Calculated properties

Task: estimate the PBEsol+DMFT at 600 K with a fixed double counting result for monoclinic V5Ni3Te8 in Pm (double counting: fixed, bands: pbesol, kelvin: 600).
Answer: magnetic ions' share of the states at the poorer edge of the gap by DMFT, taken as 0 if there is no gap or a wide band sets it 0.00 % and electronic heat capacity coefficient by DMFT 67 mJ/(mol K²)

Task: estimate the r2SCAN result for hexagonal Al12Ru4Tb3 in P63/mmc.
Answer: energy above hull 0.0 meV/atom, states at Fermi level 0.38 per eV per atom, unenhanced Sommerfeld coefficient 17.1 mJ/(mol K²), density 6.30 g/cm³ and net moment without 4f moments 0.76 μB per formula unit

Q: What does PET-OMAD-S (machine-learned potential) give for trigonal ordered InAs0.5Sb0.5 in P3m1?
A: The entropy at 298.15 K is 85.38 J/(mol K).

Q: What does r2SCAN give for orthorhombic Ir5Mn3 in Cmmm?
A: The energy above hull is 37 meV/atom, the cohesive energy is 5.99 eV/atom, the states at Fermi level is 0.77 per eV per atom, the unenhanced Sommerfeld coefficient is 14.64 mJ/(mol K²), the density is 16.97 g/cm³ and the formation energy with spin-orbit coupling is -0.333 eV/atom.

Task: estimate the r2SCAN result for monoclinic Sn3ZnIr2Ba2 in Cm.
Answer: energy above hull 40 meV/atom, cohesive energy 4.23 eV/atom, states at Fermi level 0.43 per eV per atom, unenhanced Sommerfeld coefficient 8.08 mJ/(mol K²), density 8.63 g/cm³ and formation energy with spin-orbit coupling -0.528 eV/atom

Task: estimate the r2SCAN+rVV10, harmonic result for rhombohedral ordered Cd0.8Zn0.2Te in R3m.
Answer: top of the phonon spectrum by r2SCAN 189 cm⁻¹, vibrational entropy at 298 K by r2SCAN 93.8 J/(mol K), most imaginary phonon (negative, or 0 if there is none) by r2SCAN 0 cm⁻¹, mean frequency of Te's vibrations by r2SCAN 108 cm⁻¹ and mean force constant of Te by r2SCAN 106 N/m

Task: estimate the r2SCAN+rVV10 result for monoclinic Hf2KS4 in P2/m.
Answer: energy above hull 0.0 meV/atom, cohesive energy 5.62 eV/atom, states at Fermi level 0.31 per eV per atom, unenhanced Sommerfeld coefficient 5.11 mJ/(mol K²), density 5.07 g/cm³ and formation energy with spin-orbit coupling -1.813 eV/atom

Task: estimate the PBEsol+DMFT result for a (110) film of PdNi4 (about 8 Å thick ({210} on the underlying cubic axes)).
Answer: electronic heat capacity coefficient γ 121.70 mJ/(mol K²)

Task: estimate the r2SCAN+rVV10 result for Sn7Te10 in R-3m.
Answer: energy above hull 2 meV/atom, cohesive energy 3.14 eV/atom, states at Fermi level 0.48 per eV per atom, unenhanced Sommerfeld coefficient 19.2 mJ/(mol K²), density 6.49 g/cm³ and formation energy with spin-orbit coupling -0.236 eV/atom

Task: estimate the r2SCAN result for cubic MoWVTi in F-43m.
Answer: energy above hull 30 meV/atom, cohesive energy 5.81 eV/atom, states at Fermi level 0.81 per eV per atom, unenhanced Sommerfeld coefficient 7.64 mJ/(mol K²), density 10.22 g/cm³ and formation energy with spin-orbit coupling -0.065 eV/atom

Q: What does r2SCAN give for monoclinic BiPdAs2 in C2/m?
A: The energy above hull is 102 meV/atom, the cohesive energy is 3.19 eV/atom, the states at Fermi level is 0.32 per eV per atom, the unenhanced Sommerfeld coefficient is 3.00 mJ/(mol K²), the density is 8.70 g/cm³ and the formation energy with spin-orbit coupling is -0.132 eV/atom.

Task: estimate the r2SCAN result for orthorhombic Al2Au3Cu2 in Immm.
Answer: energy above hull 91 meV/atom, cohesive energy 3.80 eV/atom, states at Fermi level 0.19 per eV per atom, unenhanced Sommerfeld coefficient 3.22 mJ/(mol K²), density 12.24 g/cm³ and formation energy with spin-orbit coupling -0.206 eV/atom

Task: estimate the PBEsol+DMFT result for hexagonal Al2Ti in P6422.
Answer: electronic heat capacity coefficient γ 10.521 mJ/(mol K²)

Task: estimate the PET-OMAD-S (machine-learned potential) result for trigonal ZrGe2O6 in P-31m.
Answer: lowest optical phonon at the zone centre (negative if imaginary) 165.9 cm⁻¹, mean linear thermal expansion coefficient at 300 K 4.899 10⁻⁶/K, mean Grüneisen parameter at 300 K 1.109, heat capacity at constant pressure at 300 K 164.97 J/(mol K) and entropy at 298.15 K 142.20 J/(mol K)

Task: estimate the PBEsol+DMFT result for trigonal MoTaN2 in P-3m1.
Answer: electronic heat capacity coefficient γ 4.568 mJ/(mol K²)

As measured, TiN (Fm-3m) has a linear thermal expansion coefficient of 9.2 10⁻⁶/K (cubic), a heat capacity of 8.9 cal/(mol K) (298 K) and a standard entropy of 30.3 J/(mol K) (B1, 298.15 K).
Q: What does r2SCAN give for rock-salt TiN in Fm-3m?
A: The mean linear thermal expansion coefficient at 300 K is 6.569 10⁻⁶/K, the mean Grüneisen parameter at 300 K is 1.801, the heat capacity at constant pressure at 300 K is 37.50 J/(mol K) and the entropy at 298.15 K is 29.94 J/(mol K).

Task: estimate the r2SCAN+U result for olivine NiMgSiO4.
Answer: vibrational entropy (50 K) 2.8 J/(mol K), vibrational entropy (100 K) 16.8 J/(mol K), vibrational entropy (200 K) 59.5 J/(mol K), vibrational entropy (298 K) 100.8 J/(mol K), vibrational entropy (600 K) 198.1 J/(mol K) and vibrational entropy (1000 K) 281.4 J/(mol K)

Q: What does r2SCAN give for tetragonal Mo2W4VTa in P-4m2?
A: The energy above hull is 21 meV/atom, the cohesive energy is 7.07 eV/atom, the states at Fermi level is 0.41 per eV per atom, the unenhanced Sommerfeld coefficient is 7.68 mJ/(mol K²), the density is 15.3 g/cm³ and the formation energy with spin-orbit coupling is -0.092 eV/atom.

Task: estimate the r2SCAN+rVV10 result for monoclinic PuNp2K2Se6 in C2/m.
Answer: energy above hull 17 meV/atom, cohesive energy 4.63 eV/atom, states at Fermi level 0.25 per eV per atom, unenhanced Sommerfeld coefficient 6.5 mJ/(mol K²), density 5.99 g/cm³ and formation energy with spin-orbit coupling -1.733 eV/atom

Task: estimate the PBEsol+DMFT result for Ti2MnFeIr2Al2 in P-4m2.
Answer: electronic heat capacity coefficient γ 30.360 mJ/(mol K²)

Q: What does r2SCAN+rVV10 give for CsBeCrSe3 in Cmcm?
A: The isochoric heat capacity (50 K) is 48.6 J/(mol K), the isochoric heat capacity (100 K) is 91.2 J/(mol K), the isochoric heat capacity (200 K) is 124.2 J/(mol K), the isochoric heat capacity (298 K) is 136.2 J/(mol K), the isochoric heat capacity (600 K) is 145.8 J/(mol K) and the isochoric heat capacity (1000 K) is 148.2 J/(mol K).

Q: What does r2SCAN give for Ca2Ga3Al4Ge in P-4m2?
A: The energy above hull is 94 meV/atom, the cohesive energy is 3.42 eV/atom, the states at Fermi level is 0.20 per eV per atom, the unenhanced Sommerfeld coefficient is 4.8 mJ/(mol K²) and the density is 3.84 g/cm³.

Task: estimate the PBEsol+DMFT result for hexagonal Ni5Ir in P-62m (+1.5% biaxial strain in the (0001) plane).
Answer: electronic heat capacity coefficient γ 53.472 mJ/(mol K²)

Task: estimate the PBEsol+DMFT result for LaYCo2 in Amm2.
Answer: electronic heat capacity coefficient γ 37.180 mJ/(mol K²)

Task: estimate the r2SCAN+rVV10 result for monoclinic Ta4PdCo2S12 in C2/m.
Answer: energy above hull 0.0 meV/atom, cohesive energy 5.44 eV/atom, states at Fermi level 0.03 per eV per atom, unenhanced Sommerfeld coefficient 1.3 mJ/(mol K²), density 6.16 g/cm³ and formation energy with spin-orbit coupling -0.983 eV/atom

Task: estimate the r2SCAN result for cubic Pd2CuSe4 in Fd-3m.
Answer: energy above hull 3 meV/atom, cohesive energy 3.48 eV/atom, states at Fermi level 0.51 per eV per atom, unenhanced Sommerfeld coefficient 8.33 mJ/(mol K²) and density 6.87 g/cm³

Q: What does r2SCAN give for KNaS in Pnma?
A: The vibrational entropy (50 K) is 10.2 J/(mol K), the vibrational entropy (100 K) is 36.0 J/(mol K), the vibrational entropy (200 K) is 77.7 J/(mol K), the vibrational entropy (298 K) is 105.6 J/(mol K), the vibrational entropy (600 K) is 156.6 J/(mol K) and the vibrational entropy (1000 K) is 194.4 J/(mol K).

Task: estimate the PBEsol+DMFT result for orthorhombic CoTeI in Pmmn (+2.4% uniaxial strain along [100], other dimensions held).
Answer: electronic heat capacity coefficient γ 3.771 mJ/(mol K²)

As measured, TaKO3 (Pm-3m) has a linear thermal expansion coefficient of 6.8 10⁻⁶/K (single crystal), a Grüneisen parameter of 1.3 (perovskite, single crystal, 298 K) and a heat capacity of 100 J/(mol K) (powder, 303.15 K, differential scanning calorimetry).
Task: estimate the PBEsol result for cubic TaKO3 (started as P4mm).
Answer: mean linear thermal expansion coefficient at 300 K 6.613 10⁻⁶/K, mean Grüneisen parameter at 300 K 1.535, heat capacity at constant pressure at 300 K 101.90 J/(mol K) and entropy at 298.15 K 109.55 J/(mol K)

Task: estimate the r2SCAN result for CaPd3Si2 in Imma.
Answer: energy above hull 0.0 meV/atom, cohesive energy 4.77 eV/atom, states at Fermi level 0.35 per eV per atom, unenhanced Sommerfeld coefficient 4.98 mJ/(mol K²) and density 6.87 g/cm³

Q: What does r2SCAN give for tetragonal AlNb4Sb2 in I4/mcm?
A: The energy above hull is 0.0 meV/atom, the cohesive energy is 5.32 eV/atom, the states at Fermi level is 0.29 per eV per atom, the unenhanced Sommerfeld coefficient is 4.83 mJ/(mol K²), the density is 7.75 g/cm³ and the formation energy with spin-orbit coupling is -0.404 eV/atom.

Task: estimate the r2SCAN result for tetragonal AgScY2 in P4/mmm.
Answer: energy above hull 58 meV/atom, cohesive energy 3.89 eV/atom, states at Fermi level 0.95 per eV per atom, unenhanced Sommerfeld coefficient 8.96 mJ/(mol K²) and density 5.12 g/cm³